Within PBEsol, Al4Sr2BaO9 (#166) is found to have a mean atomic volume of 11.2 A^3/atom.
Bi2Ti (#70) was studied in r2SCAN, where its mean atomic volume equals 24.3 A^3/atom.
KPO2F2 (#62) was studied in r2SCAN, where its mean atomic volume equals 15.4 A^3/atom. In experiments on it, the volume is 15.87 Å³/atom (diffraction).
La6Mn2InGaS14 (P3) (spins ferromagnetic) was studied in r²SCAN+rVV10, where its mean atomic volume equals 23.2 A^3/atom.
Within SCAN, MgSiAsP (#9) (ordering with P1 symmetry, 67% of pairs unlike) is found to have a mean atomic volume of 21.9 A^3/atom.
BaHgF4 (P4/mmm) was studied in HSE06, where its mean atomic volume equals 17.0 A^3/atom.
Within r2SCAN, Ag2NiCa6 (#14) is found to have a mean atomic volume of 30.9 A^3/atom.
Within PET-OMat-S (machine-learned potential), GaZnNi (#131) is found to have a mean atomic volume of 15.3 A^3/atom.
ScPmS3 (#62) was studied in r2SCAN, where its mean atomic volume equals 22.1 A^3/atom.
AgCaP (#194) was studied in rMS-RPBEl, where its mean atomic volume equals 21.5 A^3/atom. Experimentally, AgCaP (P-62m) has a volume of 19.93 Å³/atom (diffraction).
Rh5VMg2B2 (#127) was studied in r²SCAN+rVV10, where its mean atomic volume equals 12.6 A^3/atom.
Within PET-OMAD-S (machine-learned potential), InRbAsH (#186) is found to have a mean atomic volume of 25.7 A^3/atom.
Within PBEsol, Cd3Al3Rh4Ir2 (#47) is found to have a mean atomic volume of 14.6 A^3/atom.
NaNpO2(OH)2 (P212121) was studied in r2SCAN, where its mean atomic volume equals 11.2 A^3/atom. Experiment gives NaNpO2(OH)2 (P212121) a volume of 11.45 Å³/atom (298 K, diffraction).
BaPd2Sn (Pmmn) was studied in r²SCAN+rVV10, where its mean atomic volume equals 25.4 A^3/atom.
Within r2SCAN, Ag6CaSr2 (#191) is found to have a mean atomic volume of 25.5 A^3/atom.
Within r2SCAN, Sc2PtAlS (P4/nmm) is found to have a mean atomic volume of 17.9 A^3/atom.
ThP4O12 (#2) was studied in r2SCAN, where its mean atomic volume equals 13.4 A^3/atom.
Within r2SCAN, W3O11P (#19) is found to have a mean atomic volume of 13.8 A^3/atom. In experiments on it, the volume is 13.63 Å³/atom (diffraction).
Within PBEsol, kesterite SnCu2BeS4 is found to have a mean atomic volume of 18.0 A^3/atom.
Within r2SCAN, ZrCo3B2 (R-3m) is found to have a mean atomic volume of 10.0 A^3/atom. Measurements on ZrCo3B2 (P6/mmm) find a volume of 10.39 Å³/atom (diffraction).
Zn2AuNb (#123) was studied in r2SCAN, where its mean atomic volume equals 15.8 A^3/atom.
Within r²SCAN+rVV10, Rb4OTe (#63) is found to have a mean atomic volume of 34.9 A^3/atom.
Within r2SCAN, NiTa2H3 (#33) is found to have a mean atomic volume of 8.8 A^3/atom.
Within r²SCAN+U, Ba6La2Fe4O15 (Cc) is found to have a mean atomic volume of 16.2 A^3/atom.
Within r2SCAN, Au3Mg5Ca2 (#36) is found to have a mean atomic volume of 22.5 A^3/atom.
Within PET-OMat-S (machine-learned potential), PtIr3Mo2W2 (#35) is found to have a mean atomic volume of 15.1 A^3/atom.
Within r²SCAN+rVV10, SnMg2SiP4 (#82) is found to have a mean atomic volume of 22.7 A^3/atom.
Within r²SCAN+rVV10, TlK3S3 (#12) is found to have a mean atomic volume of 30.8 A^3/atom.
Within r2SCAN, TaAlSrBaO6 (#216) is found to have a mean atomic volume of 12.2 A^3/atom.
SnCrGe (#107) was studied in vdW-DF3-opt1, where its mean atomic volume equals 16.2 A^3/atom.
Within optB86b-vdW, CsLiI2 (P4/nmm) is found to have a mean atomic volume of 40.4 A^3/atom.